Computed values

| Compound | Symmetry | Case | measured | Theory | Mean atomic volume [Å³ per atom] |
|---|---|---|---|---|---|
| B1 PbSe | - | at 6 GPa | PbSe (Fm-3m) at ambient pressure: volume = 28.71 Å³/atom (diffraction) | r²SCAN | 26.8 |
| c-BN | - | - | volume = 5.91 Å³/atom (diffraction) | r2SCANh | 5.8 |
| WMo2Pt | P4/mmm | - | - | GGA-PBEsol | 15.2 |
| VSb2 | I4/mcm | - | volume = 20.18 Å³/atom (293 K, diffraction) | MACE-MPA-0 (machine-learned potential) | 20.3 |
| TiNbCo6 | P-6m2 | - | - | GGA-PBE | 11.7 |
| MgZnTe2 | P-4m2 | -0.5% biaxial strain in the (001) plane | - | PET-OMAD-S (machine-learned potential) | 30.5 |
| RbPt3B | P6/mmm | - | - | r²SCAN | 16.4 |
| TiBr2 | Fm-3m | - | - | GGA-PBE | 24.7 |
| hcp Mg | - | +1.5% biaxial strain in the (10-10) plane | unstrained Mg (P63/mmc): volume = 23.79 Å³/atom (diffraction) | GGA-PBEsol | 22.8 |
| HgZn2 | P6/mmm | - | - | r2SCAN+rVV10 | 17.9 |
| 9R Li | - | - | volume = 21.06 Å³/atom (20 K, diffraction) | GGA-PBE | 20.2 |
| ZrP2 | P6/mmm | - | ZrP2 (Pnma): volume = 16.69 Å³/atom (diffraction) | r²SCAN | 16.4 |
| MgH(BH4) | F222 | - | - | r²SCAN | 14.2 |
| CsCoSe2 | Immm | - | - | r2SCAN+rVV10 | 30.5 |
| CuF2 | P2_1/c | - | - | r²SCAN | 11.2 |
| Pb2FeOsO6 | R3 | - | - | r2SCAN+rVV10 | 12.3 |
| LiTaN2 | P3m1 | - | - | r²SCAN | 11.1 |
| Ni2P3S | Pm | - | - | r²SCAN | 14.1 |
| LaCo2B2 | I4/mmm | - | - | r²SCAN | 13.2 |
| SrGe2 | P-3m1 | - | volume = 25.11 Å³/atom (diffraction) | PET-OMAD-S (machine-learned potential) | 24.7 |
| soda niter (NaNO3) | - | - | volume = 12.69 Å³/atom (diffraction) | MACE-MPA-0 (machine-learned potential) | 13.3 |
| AgPb2Au3S4 | P-1 | - | - | optB86b-vdW | 24.1 |
| NiSnO3 | R-3 | - | - | r2SCAN+U | 11.2 |
| cubic antiperovskite Ca3AuN | - | - | volume = 22.42 Å³/atom (diffraction) | r2SCAN+rVV10 | 21.9 |